Computed values

With r2SCAN+rVV10, we obtain for gold tin antimonide (AuSn2Sb) in R3m an E_hull of 139 meV per atom, an E_coh per atom of 3.34 eV atom⁻¹, a DOS at EF of 0.26 per eV per atom, an unrenormalized Sommerfeld coefficient γ0 of 2.44 mJ/(mol K²), a ρ of 7.30 g/cc and a SOC-corrected formation energy of 0.051 eV atom⁻¹.
With r2SCAN, we obtain for eta-Ti3Zn3O an E_hull of 0.0 meV per atom, an E_coh per atom of 4.08 eV atom⁻¹, a DOS at EF of 0.63 per eV per atom, an unrenormalized Sommerfeld coefficient γ0 of 10.36 mJ/(mol K²) and a ρ of 6.38 g/cc.
With r2SCAN, we obtain for Nd5Mg41 in I4/m an E_hull of 0.0 meV per atom, a DOS at EF of 0.32 per eV per atom, an unrenormalized Sommerfeld coefficient γ0 of 34.0 mJ/(mol K²) and a ρ of 2.56 g/cc.
Calculations on the Fe-Pt compound Fe3Pt13 in Amm2 with r2SCAN yield an E_hull of 96 meV per atom, an E_coh per atom of 5.64 eV atom⁻¹, a DOS at EF of 0.78 per eV per atom, an unrenormalized Sommerfeld coefficient γ0 of 29.4 mJ/(mol K²), a ρ of 18.8 g/cc and a SOC-corrected formation energy of -0.132 eV atom⁻¹.
Calculations on lanthanum yttrium rhodium germanide (LaYRh2Ge4) in Immm with r2SCAN yield an E_hull of 0.0 meV per atom, an E_coh per atom of 5.23 eV atom⁻¹, a DOS at EF of 0.32 per eV per atom, an unrenormalized Sommerfeld coefficient γ0 of 6.00 mJ/(mol K²) and a ρ of 7.68 g/cc.
With r2SCAN, we obtain for Y4Au5Zn3 in Pm an E_hull of 15 meV per atom, an E_coh per atom of 3.94 eV atom⁻¹, a DOS at EF of 0.57 per eV per atom, an unrenormalized Sommerfeld coefficient γ0 of 16.2 mJ/(mol K²), a ρ of 10.32 g/cc and a SOC-corrected formation energy of -0.809 eV atom⁻¹.
Calculations on gold indium germanide (Au7InGe2) in I4/mmm with r2SCAN yield an E_hull of 86 meV per atom, an E_coh per atom of 3.38 eV atom⁻¹, a DOS at EF of 0.35 per eV per atom, an unrenormalized Sommerfeld coefficient γ0 of 8.4 mJ/(mol K²), a ρ of 14.32 g/cc and a SOC-corrected formation energy of 0.032 eV atom⁻¹.
Calculations on hafnium zirconium palladium antimonide (Hf2ZrPd4Sb4) in Pm with r2SCAN yield an E_hull of 97 meV per atom, an E_coh per atom of 4.77 eV atom⁻¹, a DOS at EF of 0.15 per eV per atom, an unrenormalized Sommerfeld coefficient γ0 of 4.0 mJ/(mol K²), a ρ of 9.87 g/cc and a SOC-corrected formation energy of -0.678 eV atom⁻¹.
Calculations on Ho3Os in Pnma with r2SCAN (remark: 4f levels left out) yield an E_hull of 0.0 meV per atom, a DOS at EF of 0.63 per eV per atom, an unrenormalized Sommerfeld coefficient γ0 of 5.88 mJ/(mol K²), a ρ of 11.03 g/cc and a SOC-corrected formation energy of -0.331 eV atom⁻¹.
Calculations on YCu4Al8Si in I4/mmm with r2SCAN yield an E_hull of 0.0 meV per atom, an E_coh per atom of 4.14 eV atom⁻¹, a DOS at EF of 0.22 per eV per atom, an unrenormalized Sommerfeld coefficient γ0 of 7.4 mJ/(mol K²) and a ρ of 4.30 g/cc.
With r2SCAN, we obtain for UPS in P4/nmm an E_hull of 21 meV per atom, an E_coh per atom of 5.41 eV atom⁻¹, a DOS at EF of 0.46 per eV per atom, an unrenormalized Sommerfeld coefficient γ0 of 3.24 mJ/(mol K²), a ρ of 8.33 g/cc and a SOC-corrected formation energy of -1.473 eV atom⁻¹. Experiment gives it a Sommerfeld coefficient of 23.01 mJ/(mol K²) (at low temperatures, from the heat capacity, on a single crystal).
Calculations on titanium copper tin nitride (Ti4CuSnN2) in P-6m2 with r2SCAN yield an E_hull of 96 meV per atom, an E_coh per atom of 5.50 eV atom⁻¹, a DOS at EF of 0.35 per eV per atom, an unrenormalized Sommerfeld coefficient γ0 of 6.72 mJ/(mol K²), a ρ of 6.28 g/cc and a SOC-corrected formation energy of -1.069 eV atom⁻¹.
Calculations on the Ti-Rh-Ir compound Ti6RhIr5 in C2/m with r2SCAN yield an E_hull of 15 meV per atom, an E_coh per atom of 6.68 eV atom⁻¹, a DOS at EF of 0.73 per eV per atom, an unrenormalized Sommerfeld coefficient γ0 of 20.6 mJ/(mol K²), a ρ of 12.61 g/cc and a SOC-corrected formation energy of -0.915 eV atom⁻¹.
With r2SCAN, we obtain for TaMnRuAl in P4mm an E_hull of 120 meV per atom, an E_coh per atom of 5.69 eV atom⁻¹, a DOS at EF of 0.43 per eV per atom, an unrenormalized Sommerfeld coefficient γ0 of 4.04 mJ/(mol K²), a ρ of 10.48 g/cc and a SOC-corrected formation energy of -0.422 eV atom⁻¹.
Calculations on MgFeSb6 in C2/m with r2SCAN+rVV10 yield an E_hull of 128 meV per atom, an E_coh per atom of 2.91 eV atom⁻¹, a DOS at EF of 0.36 per eV per atom, an unrenormalized Sommerfeld coefficient γ0 of 6.72 mJ/(mol K²), a ρ of 6.08 g/cc and a SOC-corrected formation energy of 0.024 eV atom⁻¹.
Calculations on MoRh4Ir in Cmmm with r2SCAN yield an E_hull of 7 meV per atom, an E_coh per atom of 5.96 eV atom⁻¹, a DOS at EF of 0.77 per eV per atom, an unrenormalized Sommerfeld coefficient γ0 of 10.92 mJ/(mol K²), a ρ of 13.78 g/cc and a SOC-corrected formation energy of -0.206 eV atom⁻¹.